Band gap: calculated and measured

UOTe (P4/nmm)
- measured: 0 eV (a metal, no gap)
- calculated, HSE06: 0.00 eV
- calculated, PBE: 0.00 eV
- calculated, r2SCAN: 0.00 eV
- calculated, r2SCAN+rVV10: 0.00 eV

alpha-AlF3 (R-3c)
- measured: 11.0 eV (approximate value)
- calculated, GW (G0W0@PBE): 12.54 eV
- calculated, PBE0: 10.71 eV
- calculated, PBE: 7.55 eV
- calculated, r2SCAN+D3(BJ)-ATM: 9.18 eV
- calculated, HSE06: 10.52 eV
- calculated, GW (G0W0@r2SCAN): 13.74 eV
- calculated, r2SCAN: 9.08 eV
- calculated, PBEsol: 7.70 eV

NbMo6S8 (R-3)
- measured: 0 eV (Chevrel phase, a metal, no gap)
- calculated, r2SCAN: 0.00 eV

Li2HgSnSe4 (Pmn21)
- measured: 1.93 eV (single crystal)
- calculated, HSE06: 1.90 eV
- calculated, r2SCAN+rVV10: 1.39 eV